HSE06 run on NaLiZnO2 [C2/m, no. 12] finished: E_form = -1.59 eV atom⁻¹
PBEsol + SOC run on Ti3TaC4 [Pm-3m, no. 221] finished: λ = 0.37, share of the total EPC constant due to the three lowest-frequency phonon branches = 19 %, critical temperature for superconductivity = 0.35 K, anisotropic T_c = 0.41 K, critical temperature T_c estimated with McMillan's equation = 0.43 K, T_c^AD = 0.44 K
PBEsol run on BaCaPd2Si2 [P4mm, no. 99], cell parameters taken from BaCaNi2Si2 finished: density of states N(E) averaged over approximately E_F ± 0.2 eV = 0.668 states/eV per atom
HSE06 run on Zr10CrSb4As [C2], neutral Zr vacancy (6-fold site), 32-atom cell (remark: doubtful: the average over energy may be far from the value at the Fermi level itself, and can even change the other way) finished: density of states N(E) averaged over approximately E_F ± 0.4 eV = 0.558 states/eV per atom
r²SCAN run on 8H-ZnS, temperature: 600 K finished: median mean free path of heat carriers = 130 nm, median group velocity of heat-carrying phonons = 2.7 km/s, median τ_ph (heat carriers) = 46 ps
r2SCAN+rVV10 run on amorphous Ti66La34 oxide (remark: a learned potential made the glass) finished: ρ = 4.901 g/cm3, Young's modulus E = 103.911 GPa, average cation coordination number = 6.351, bond length (mean) = 2.184 Å, formation energy relative to the pure elements = -3.525 eV atom⁻¹
r2SCAN + SOC run on RbAgF3 [I4/mcm, no. 140], p-type carriers (remark: The undoped crystal's own electrons and holes change the coefficient by 10 μV/K or more up to 10²¹ per cm³ at 300 K, up to 10²¹ at 600 K and up to 10²¹ at 900 K, and the second set's often at heavier doping and lower temperature too. Those values, of which some even have their sign reversed, hang on the overlap, and on giving electrons and holes the same relaxation time. r2SCAN can close a real gap. HSE06 gives these bands no gap) finished: highest power factor normalised by the relaxation time at 900 K = 0.30 ×10¹⁰ W/(m K² s)
r²SCAN run on NaCd(CO3)2 [C2/c, no. 15] finished: E_form = -1.45 eV atom⁻¹
r²SCAN run on beta-AlF3, (010) surface plane, outermost layer half a layer of Al, subsurface F, from the bulk band edges finished: surface ionization potential (IP) = 11.68 eV
r²SCAN run on LiH2C5O4 [P-1, no. 2], neutral C vacancy (V_C), 2i site at (0.25, 0.43, 0.88), C-rich conditions finished: defect formation energy = 1.51 eV
r²SCAN run on Ti5Sb3 [P63/mcm] finished: net spin magnetisation including spin-orbit coupling = 1.76 μB per formula unit
r²SCAN run on Co13Ni2 [P-1, no. 2] finished: compression modulus = 205 GPa
r²SCAN run on CsKPtH2 [R3m, no. 160] finished: effective mass of electrons = 0.71 m₀
r2SCAN+rVV10 run on Nb2NiSe2S4 [C2/m, no. 12], temperature: 600 K finished: κ_ph ∥ a = 1.2 W/(m·K), lattice thermal conductivity along [010] = 14 W/(m·K), lattice part of the thermal conductivity along c = 6.1 W/(m·K)
r2SCAN+rVV10 run on amorphous Al50B50 oxide (remark: a learned potential made the glass; this method failed its lab check; its conductivities tend to be low) finished: Allen-Feldman thermal conductivity at 300 K = 0.932 W/(m·K), thermal diffusivity at 300 K = 0.439 mm²/s
HSE06 run on RhPdO2 [R-3m, no. 166] finished: softest optical mode frequency at q = 0 (negative if unstable) = 154.1 cm-1
HSE06 run on Mn2InGa [P4/mmm, no. 123] finished: average volume per atom = 18.3 A^3/atom
HSE06 run on vacancy-ordered double perovskite Rb2TeI6 [P4/mnc, no. 128] finished: theoretical bandgap = 1.97 eV [expt.: optical gap = 1.43 eV (optical)]
r2SCAN with HSE06 band edges run on antifluorite Mg2Sn, Sc dopant on a Mg site (Sc_Mg), at the allowed chemical potentials that minimize its formation energy finished: energy of formation for net charge +1 with the electron chemical potential at the VBM = 0.35 eV, energy of formation for net charge 0 with the electron chemical potential at the VBM = 0.48 eV
AM05 run on theta-Al2Cu finished: density of states N(E) averaged over approximately E_F ± 0.2 eV = 0.337 states/eV per atom
HSE06 run on RbCrVCl6 [P-31c, no. 163] finished: unit-cell edge length a = 6.318 Å, unit cell dimension c = 14.88 Å, mass density = 2.589 g/cm3, average nearest-neighbor distance ⟨d_NN⟩ = 2.481 Å, distance from chlorine to the closest atom in its first coordination shell = 2.361 Å, distance from Cl to its farthest first-shell neighbor = 2.489 Å
r2SCAN+U+rVV10 run on Tl3MoCl7 [Cm, no. 8] finished: average atomic basin volume of thallium from Bader analysis = 31.6 Å^3, average atomic basin volume of molybdenum from Bader analysis = 12.5 Å^3, average atomic basin volume of chlorine from Bader analysis = 30.5 Å^3
r²SCAN run on YZr2In [P4/mmm, no. 123] finished: number of 5p electrons per indium atom in filled states = 2.5, barycentre of the filled part of the In 5p band referenced to the Fermi energy = -2.03 eV
r2SCAN+rVV10 run on TcF6 [Pnma] finished: local magnetic moment on Tc = 0.52 μ_B